Computed values

DFT-r2SCAN gives ZrB₈ (space group R-3m) a density of 4.04 g/cm³, an energy above competing phases of 177 meV/atom, a cohesive energy of 6.31 eV/atom and a states at Fermi level of 0.09 per eV per atom.
DFT-HSE06 gives Ni₂PdTe₄ (space group Fd-3m) a sizes of the largest moments within atomic spheres (Ni) of 0.68 μB and a sizes of the largest moments within atomic spheres (Pd) of 0.17 μB.
r2SCAN+rVV10 with HSE06 band edges gives hexagonal NbN(10-10)/HfSe₃(001) (remark: this method failed a lab check: a barrier's change between two metals on one substrate) an electron barrier of 0.41 eV and a hole barrier of 0.42 eV.
MACE-MPA-0 (machine-learned potential) predicts that Nb2MoNi (space group P4/mmm) has a formation energy of -0.10 eV/atom.
DFT-r2SCAN gives Cu₆GeTaS₈ (space group P6₃mc) a states at the Fermi level of 0.42 per eV per atom.
Measurements on OsB2 (Pmmn) find a = 4.673, b = 2.87, c = 4.079 Å (orthorhombic OsB2 type, single crystal, 100 K, Pmmn setting, single-crystal XRD, on the paper's own axes) and a density of 12.83 g/cm³ (orthorhombic, theoretical density). DFT-r2SCAN gives orthorhombic OsB2 (space group Pmmn) a lattice constant a of 2.874 Å, a lattice constant b of 4.684 Å, a lattice constant c of 4.077 Å, a density of 12.82 g/cm³, a mean distance to the nearest neighbour of 1.934 Å and a shortest distance from Os to its first shell of neighbours of 2.167 Å.
r2SCAN+rVV10 gives C₂₀H₂₆CdN₄O₁₂S₂ (space group P-1) a nearest neighbours (H–O) of 0.97 Å, a nearest neighbours (N–H) of 1.06 Å, a nearest neighbours (H–C) of 1.08 Å, a nearest neighbours (N–C) of 1.34 Å, a nearest neighbours (C–C) of 1.38 Å and a nearest neighbours (O–S) of 1.48 Å.
DFT-r2SCAN gives Pd3Ag4Bi (space group I4/mmm) a unscreened plasma energy of free electrons of 5.30 eV, a least unscreened plasma energy over polarisations of 4.68 eV, a plasmonic quality −ε1/ε2 at 633 nm of 0.60, a sunlight absorbed by an opaque piece of 32 %, a daylight through a 10 nm film of 27 % and a width of hyperbolic range of 0.00 eV.
DFT-r2SCAN gives CaAg4Zn2 (space group I4/mmm) a plasma frequency of 5.95 eV, a rms Fermi velocity of 8.27 ×10⁵ m/s, a resistivity times mean free path of 12.5 ×10⁻¹⁶ Ω m², a lowest plasma frequency of 5.81 eV, a highest plasma frequency of 6.21 eV and a resistivity times mean free path along best axis of 11.4 ×10⁻¹⁶ Ω m².
DFT-r2SCAN gives Sc₄Pd₂In₅ (space group P2/m) a states at the Fermi level per eV per atom of its element (Sc 3d) of 0.89, a states at the Fermi level per eV per atom of its element (Pd 4d) of 0.11, a states at the Fermi level per eV per atom of its element (In 5s) of 0.044 and a states at the Fermi level per eV per atom of its element (In 5p) of 0.34.
DFT-HSE06 gives the V₂Mo₃Cr₄ (10-10) surface (space group P-3m1) (3.6 Å thick film) a calculated band gap of 0.00 eV.
DFT-r2SCAN gives Y₆AgAl₅ (space group Cmmm) an elastic constant (C44) of 63.8 GPa, an elastic constant (C55) of 65.1 GPa and an elastic constant (C66) of 11.0 GPa.
DFT-r2SCAN predicts that Cs₂IrF₇ (space group C2/c) has a nearest neighbours (Ir–F) of 1.93 Å and a nearest neighbours (Cs–F) of 2.91 Å.
r2SCAN+rVV10 gives Zn2AuGaTe4 (space group I-42m) a field gradient Vzz (Zn) of 0.51 ×10²¹ V/m², a field gradient's asymmetry (Zn) of 0.00, a quadrupole coupling size (Zn) of 1.51 MHz, a highest NQR line (Zn) of 0.454 MHz, a field gradient Vzz (Ga) of -0.89 ×10²¹ V/m² and a field gradient's asymmetry (Ga) of 0.00.
DFT-r2SCAN gives ScNbMo₁₄ (space group Cmmm) a width of hyperbolic range of 0.00 eV and a mean interband ε2 from 800 to 2500 nm of 46.
r2SCAN + spin-orbit coupling gives CsCaYBr₆ (space group P-31c) a valence spin splitting of 0.00 meV, a valence spin splitting coefficient α of 0.00 eV Å, a conduction spin splitting of 0.00 meV and a conduction spin splitting coefficient α of 0.00 eV Å.
r2SCAN+rVV10 gives C16H7CuN9 (space group P-1) a mean Bader basin volume (Cu) of 10.9 Å³, a mean Bader basin volume (C) of 9.8 Å³, a mean Bader basin volume (N) of 18.0 Å³ and a mean Bader basin volume (H) of 5.6 Å³.
DFT-r2SCAN predicts that Y₂ScAl (space group P4/mmm) has a states at the Fermi level of 0.82 per eV per atom.
DFT-r2SCAN predicts that Cu2ZnSiSe2S2 (space group C2) (remark: signs depend on the cell's orientation) has an electrons' part of the Pockels coefficient (r63) of 0.51 pm/V, an electrons' part of the Pockels coefficient (r52) of 0.52 pm/V, an electrons' part of the Pockels coefficient (r32) of 0.41 pm/V, an electrons' part of the Pockels coefficient (r12) of -0.43 pm/V, an electrons' part of the Pockels coefficient (r43) of 0.43 pm/V and an electrons' part of the Pockels coefficient (r61) of -0.43 pm/V.
r2SCAN + spin-orbit coupling gives MgCrSe₂ (space group P4/mmm) a magnetic anisotropy constant of 0.16 MJ/m³ and a magnetic anisotropy energy of 0.079 meV per magnetic atom.
r2SCAN+rVV10 shifted to the HSE06 gap gives C₂H₈MnN₁₀ (space group P2₁) a refractive index at 589 nm (nearly perpendicular to the ab plane) of 1.61, a refractive index at 589 nm (at 10° from a) of 1.94 and a refractive index at 589 nm (along b) of 2.08.
DFT-r2SCAN gives tarbuttite (zinc hydroxide phosphate) a nearest neighbours (H–O) of 0.97 Å, a nearest neighbours (P–O) of 1.53 Å and a nearest neighbours (Zn–O) of 1.96 Å.
DFT-PBEsol predicts that MgZn3SeS2Te (space group Amm2) (remark: doubtful) has a mean electronic relative permittivity of 6.567 and a long-wavelength refractive index (mean over directions) of 2.563.
HSE06+BSE gives RbKNaTiOF₅ (space group Imm2) a binding energy of the lowest direct exciton of 3.893 eV and an energy of the lowest bright exciton of 4.756 eV.
r2SCAN+rVV10 gives the (001) surface of Mn3Sb4(N2H4)2(OH)2S8 (space group P-1) (ending in Sb over S, S, Sb and S) a tensile surface stress averaged over directions of 0.0 N/m.
DFT-HSE06 predicts that RhNiPt₂Al₄ (space group Imm2) (lattice fixed to that of RhNiCu₂Al₄) has a calculated band gap of 0.00 eV.
DFT-HSE06 predicts that ordered ZnS₀.₈Te₀.₂ (space group R3m) has a lattice constant a of 3.937 Å, a lattice constant c of 48.36 Å, a density of 4.471 g/cm³, a mean distance to the nearest neighbour of 2.372 Å, a shortest distance from S to its first shell of neighbours of 2.326 Å and a longest distance from S to its first shell of neighbours of 2.388 Å.
DFT-r2SCAN predicts that V₃CP (space group Cmcm) has a mean on site force constant (V) of 214 N/m, a mean on site force constant (C) of 277 N/m and a mean on site force constant (P) of 237 N/m.
DFT-r2SCAN predicts that Ta₃Mn₃C (space group I4₁md) has a mean Bader basin volume (Ta) of 15.1 Å³, a mean Bader basin volume (Mn) of 13.8 Å³ and a mean Bader basin volume (C) of 11.3 Å³.
DFT-r2SCAN predicts that ordered Ba₁.₅Sr₀.₅ZnWO₆ (space group R3m) has a rms displacement along one axis at 298 K (Ba) of 0.077 Å, a rms displacement along one axis at 298 K (Sr) of 0.110 Å, a rms displacement along one axis at 298 K (Zn) of 0.078 Å, a rms displacement along one axis at 298 K (W) of 0.058 Å and a rms displacement along one axis at 298 K (O) of 0.096 Å.
DFT-HSE06 gives the MgHg₂Se₃ (100) surface (space group Imm2) (MgHg₂Se₃-terminated, with MgHg₂Se₃ beneath, from the bulk band edges) a surface ionization energy of 6.08 eV.
DFT-r2SCAN gives Mn₂RuRh (space group P4/mmm) a log moment slope with log volume of 0.72 and a hydrostatic bulk modulus of 195 GPa.